We ran r2SCAN on HfPN3 (C2/c, #15) and found that its constant-volume heat capacity at 50 K is 11.0 J/(mol K), its constant-volume heat capacity at 100 K is 27.0 J/(mol K), its constant-volume heat capacity at 200 K is 57.0 J/(mol K), its constant-volume heat capacity at 298 K is 78.0 J/(mol K), its constant-volume heat capacity at 600 K is 107.0 J/(mol K) and its constant-volume heat capacity at 1000 K is 117.5 J/(mol K). We ran r2SCAN on layered double perovskite La2CuSnO6 and found that its constant-volume heat capacity at 50 K is 38 J/(mol K), its constant-volume heat capacity at 100 K is 97 J/(mol K), its constant-volume heat capacity at 200 K is 171 J/(mol K), its constant-volume heat capacity at 298 K is 205 J/(mol K), its constant-volume heat capacity at 600 K is 236 J/(mol K) and its constant-volume heat capacity at 1000 K is 245 J/(mol K). We ran r²SCAN+U on FeSc2VO6 (P1, #1) and found that its constant-volume heat capacity at 50 K is 17 J/(mol K), its constant-volume heat capacity at 100 K is 65 J/(mol K), its constant-volume heat capacity at 200 K is 148 J/(mol K), its constant-volume heat capacity at 298 K is 191 J/(mol K), its constant-volume heat capacity at 600 K is 232 J/(mol K) and its constant-volume heat capacity at 1000 K is 243 J/(mol K). We ran r2SCAN on La6MgGe2S14 (P3, #143) and found that its constant-volume heat capacity at 50 K is 143 J/(mol K), its constant-volume heat capacity at 100 K is 324 J/(mol K), its constant-volume heat capacity at 200 K is 478 J/(mol K), its constant-volume heat capacity at 298 K is 524 J/(mol K), its constant-volume heat capacity at 600 K is 561 J/(mol K) and its constant-volume heat capacity at 1000 K is 568 J/(mol K). When NaAlSi3O8 (P-1, #2) is calculated with r2SCAN, the constant-volume heat capacity at 50 K is 32 J/(mol K), the constant-volume heat capacity at 100 K is 82 J/(mol K), the constant-volume heat capacity at 200 K is 155 J/(mol K), the constant-volume heat capacity at 298 K is 204 J/(mol K), the constant-volume heat capacity at 600 K is 277 J/(mol K) and the constant-volume heat capacity at 1000 K is 304 J/(mol K). Experimentally, it has a heat capacity of 199.6 J/(mol K) (high albite, 300 K). We ran r²SCAN+rVV10 on tin selenide (SnSe) (P2_1/m, #11) and found that its constant-volume heat capacity at 50 K is 26.8 J/(mol K), its constant-volume heat capacity at 100 K is 41.0 J/(mol K), its constant-volume heat capacity at 200 K is 47.4 J/(mol K), its constant-volume heat capacity at 298 K is 48.8 J/(mol K), its constant-volume heat capacity at 600 K is 49.6 J/(mol K) and its constant-volume heat capacity at 1000 K is 49.8 J/(mol K). Experiment gives SnSe (Pnma) a heat capacity of 51.76 J/(mol K) (298.15 K, differential scanning calorimetry). We ran r²SCAN+rVV10 on CsTlI4 (P2_1/c, #14) and found that its constant-volume heat capacity at 50 K is 112.8 J/(mol K), its constant-volume heat capacity at 100 K is 136.2 J/(mol K), its constant-volume heat capacity at 200 K is 145.8 J/(mol K), its constant-volume heat capacity at 298 K is 148.2 J/(mol K), its constant-volume heat capacity at 600 K is 149.4 J/(mol K) and its constant-volume heat capacity at 1000 K is 149.4 J/(mol K). We ran r2SCAN on ZnIn2SnP4 (I-42m, #121) and found that its constant-volume heat capacity at 50 K is 53.6 J/(mol K), its constant-volume heat capacity at 100 K is 104.0 J/(mol K), its constant-volume heat capacity at 200 K is 160.0 J/(mol K), its constant-volume heat capacity at 298 K is 179.2 J/(mol K), its constant-volume heat capacity at 600 K is 194.4 J/(mol K) and its constant-volume heat capacity at 1000 K is 197.6 J/(mol K). We ran r2SCAN on TiGeSi (Cmcm, #63) and found that its constant-volume heat capacity at 50 K is 9.0 J/(mol K), its constant-volume heat capacity at 100 K is 32.4 J/(mol K), its constant-volume heat capacity at 200 K is 58.2 J/(mol K), its constant-volume heat capacity at 298 K is 66.6 J/(mol K), its constant-volume heat capacity at 600 K is 72.6 J/(mol K) and its constant-volume heat capacity at 1000 K is 74.1 J/(mol K). We ran r²SCAN+rVV10 on mercury(II) orthoborate (Hg3(BO3)2) (R-3c, #167) and found that its constant-volume heat capacity at 50 K is 63 J/(mol K), its constant-volume heat capacity at 100 K is 104 J/(mol K), its constant-volume heat capacity at 200 K is 154 J/(mol K), its constant-volume heat capacity at 298 K is 187 J/(mol K), its constant-volume heat capacity at 600 K is 238 J/(mol K) and its constant-volume heat capacity at 1000 K is 258 J/(mol K). We ran r2SCAN on Ta4Fe4Si7 (I4/mmm, #139) and found that its constant-volume heat capacity at 50 K is 52 J/(mol K), its constant-volume heat capacity at 100 K is 154 J/(mol K), its constant-volume heat capacity at 200 K is 278 J/(mol K), its constant-volume heat capacity at 298 K is 322 J/(mol K), its constant-volume heat capacity at 600 K is 360 J/(mol K) and its constant-volume heat capacity at 1000 K is 369 J/(mol K). When lutetium scandate (LuScO3) (P6_3cm, #185) is calculated with r2SCAN, the constant-volume heat capacity at 50 K is 14.0 J/(mol K), the constant-volume heat capacity at 100 K is 38.0 J/(mol K), the constant-volume heat capacity at 200 K is 77.0 J/(mol K), the constant-volume heat capacity at 298 K is 97.5 J/(mol K), the constant-volume heat capacity at 600 K is 116.5 J/(mol K) and the constant-volume heat capacity at 1000 K is 121.5 J/(mol K).